Crystal  Symmetry  Method  r2SCAN isobaric heat capacity at 300 K [J/(mol K)]  expt.
monoclinic BaRh2Sb2  C2/c  r2SCAN+rVV10, quasi-harmonic to first order, at constant pressure, with the electrons' part, if any  122.5  -
tetragonal Al2PSb  I-42d  r2SCAN, quasi-harmonic to first order, at constant pressure, with the electrons' part, if any  87.2  -
YTa3N6  P21/m  r2SCAN, quasi-harmonic to first order, at constant pressure, with the electrons' part, if any  187  -
Ca3MgAl6O13  R3m  r2SCAN, quasi-harmonic to first order, at constant pressure, with the electrons' part, if any  398  -
SrRh6B4  P6/mmm  r2SCAN, quasi-harmonic to first order, at constant pressure, with the electrons' part, if any  236  -
orthorhombic BaN8Si6  Imm2  r2SCAN, quasi-harmonic to first order, at constant pressure, with the electrons' part, if any  219  -
tetragonal AlIr4Ta3  P4/mmm  r2SCAN, quasi-harmonic to first order, at constant pressure, with the electrons' part, if any  195.2  -
monoclinic Na2O9Ti4  C2/m  r2SCAN, quasi-harmonic to first order, at constant pressure, with the electrons' part, if any  290  -
orthorhombic AlGe5Ni3Zn  Immm  r2SCAN, quasi-harmonic to first order, at constant pressure, with the electrons' part, if any  244  -
alpha-Sb2Te3  -  r2SCAN+rVV10, quasi-harmonic to first order, at constant pressure, with the electrons' part, if any  124.5  heat capacity 120 J/(mol K) (single crystal, 300 K, relaxation calorimetry)
tetragonal Cd4Mn5SbTe8  I-4m2  r2SCAN+rVV10, quasi-harmonic to first order, at constant pressure, with the electrons' part, if any  439  -
orthorhombic Nb2O4Sr  Pbcm  r2SCAN, quasi-harmonic to first order, at constant pressure, with the electrons' part, if any  134.4  -
Mg4CdS5  R-3m  r2SCAN, quasi-harmonic to first order, at constant pressure, with the electrons' part, if any  235  -
tetragonal Cu2MgSe4Si  I-42m  r2SCAN, quasi-harmonic to first order, at constant pressure, with the electrons' part, if any  186.4  -
cubic BHf4N3  Pm-3m  r2SCAN, quasi-harmonic to first order, at constant pressure, with the electrons' part, if any  160.0  -
orthorhombic NSiTi3  Cmcm  r2SCAN, quasi-harmonic to first order, at constant pressure, with the electrons' part, if any  103.0  -
monoclinic GeSc4Te4  C2/m  r2SCAN+rVV10, quasi-harmonic to first order, at constant pressure, with the electrons' part, if any  217.8  -
cubic IrO2  Pa-3  r2SCAN, quasi-harmonic to first order, at constant pressure, with the electrons' part, if any  53.7  IrO2 (P42/mnm): heat capacity 57.3 J/(mol K) (298 K)
Pb2TeSe  R-3m  r2SCAN, quasi-harmonic to first order, at constant pressure, with the electrons' part, if any  105.2  -
tetragonal Cd2Cu13Sn3  I-4m2  r2SCAN, quasi-harmonic to first order, at constant pressure, with the electrons' part, if any  455  -
rhombohedral C4HfNb3  R-3m  r2SCAN, quasi-harmonic to first order, at constant pressure, with the electrons' part, if any  152.8  -
triclinic C4HfZr4  P-1  r2SCAN, quasi-harmonic to first order, at constant pressure, with the electrons' part, if any  178.2  -
Mg4B6O13  I-43m  r2SCAN, quasi-harmonic to first order, at constant pressure, with the electrons' part, if any  310  -
hexagonal Ba3GaN3  P63/m  r2SCAN, quasi-harmonic to first order, at constant pressure, with the electrons' part, if any  155.4  -